breithauptite (NiSb) (P63/mmc): calculated and measured properties

Lattice constant c
- calculated, PBE: 5.163 Å
- calculated, r2SCAN: 5.13 Å
- calculated, PBEsol: 5.075 Å
- expt.: 5.15 Å (NiAs type)
- expt.: 5.155 Å (breithauptite, niccolite type, 298 K, X-ray diffraction)
- expt.: 5.138 Å (breithauptite, NiAs type, X-ray diffraction)

Formation energy
- calculated, the RPA on formation and cohesion (on PBE's orbitals): -0.29 eV/atom
- calculated, the RPA on formation and cohesion (on PBEsol's orbitals): -0.3 eV/atom
- calculated, rSCAN: -0.26 eV/atom
- calculated, PBEsol: -0.32 eV/atom
- calculated, LDA: -0.334 eV/atom
- calculated, the RPA on formation and cohesion (on r2SCAN's orbitals): -0.29 eV/atom
- calculated, r2SCAN+rVV10: -0.273 eV/atom
- calculated, r2SCAN: -0.255 eV/atom
- calculated, PW91: -0.266 eV/atom
- calculated, PET-OMat-S (machine-learned potential): -0.261 eV/atom
- calculated, PBE: -0.268 eV/atom
- calculated, OFR2: -0.275 eV/atom
- calculated, MACE-MPA-0 (machine-learned potential): -0.278 eV/atom
- expt.: -66.2 kJ/mol, or -0.343 eV/atom (formation enthalpy, NiAs type, 298 K)
- expt.: -20 kcal/mol, or -0.434 eV/atom (formation enthalpy, 298 K)
- expt.: -70.6 kJ/mol, or -0.366 eV per atom (formation enthalpy, at 298 K, by direct synthesis calorimetry)

Lattice constant a
- calculated, PBE: 3.971 Å
- calculated, r2SCAN: 3.926 Å
- calculated, PBEsol: 3.915 Å
- expt.: 3.94 Å (NiAs type)
- expt.: 3.946 Å (breithauptite)

Density
- calculated, PBEsol: 8.9 g/cm³
- calculated, PBE: 8.498 g/cm³
- calculated, OFR2: 8.85 g/cm³
- calculated, revTPSS: 8.77 g/cm³
- calculated, r2SCAN: 8.75 g/cm³
- calculated, r2SCAN+rVV10: 8.85 g/cm³
- expt.: 8.639 g/cm³ (breithauptite, niccolite type, 298 K, X-ray diffraction)

Volume
- calculated, PBE: 17.64 Å³/atom
- calculated, PBEsol: 16.83 Å³/atom
- calculated, BEEF-vdW: 17.88 Å³/atom
- calculated, SevenNet-l3i5 (machine-learned potential): 17.51 Å³/atom
- calculated, PET-OMAD-S (machine-learned potential): 16.87 Å³/atom
- calculated, revTPSS: 17.07 Å³/atom
- calculated, WC: 16.96 Å³/atom
- calculated, HSE06: 16.9 Å³/atom
- calculated, LDA: 16.56 Å³/atom
- calculated, AM05: 16.94 Å³/atom
- calculated, rSCAN: 17.08 Å³/atom
- calculated, optB88-vdW: 17.75 Å³/atom
- calculated, LAK: 18.08 Å³/atom
- calculated, r2SCAN: 17.12 Å³/atom
- expt.: 17.28 Å³/atom (diffraction)
- expt.: 17.22 Å³/atom (diffraction)

Melting point
- calculated, PBEsol: 1329 K
- expt.: 1147 °C, or 1420 K (hexagonal)

Heat capacity at 300 K
- calculated, PET-OMAD-S (machine-learned potential): 49.14 J/(K mol NiSb)
- calculated, PBEsol: 49.24 J/(K mol NiSb)
- calculated, r2SCAN, quasi-harmonic to first order, at constant pressure, with the electrons' part, if any: 49.4 J/(K mol NiSb)
- expt.: 49.7 J/(mol K) (heat capacity, B8, 298 K)

Entropy at 300 K
- calculated, PBEsol: 70.4 J/(K mol NiSb)
- calculated, PET-OMAD-S (machine-learned potential): 69.94 J/(K mol NiSb)
- expt.: 78.3 J/(mol K) (standard entropy, γ, 298 K)